First-principles data

| crystal | space group | functional | V/N [Å³/atom] | experimental value |
|---|---|---|---|---|
| CrB-type NbB | Cmcm | PET-OMat-S (machine-learned potential) | 11.6 | volume 11.39 Å³/atom (diffraction) |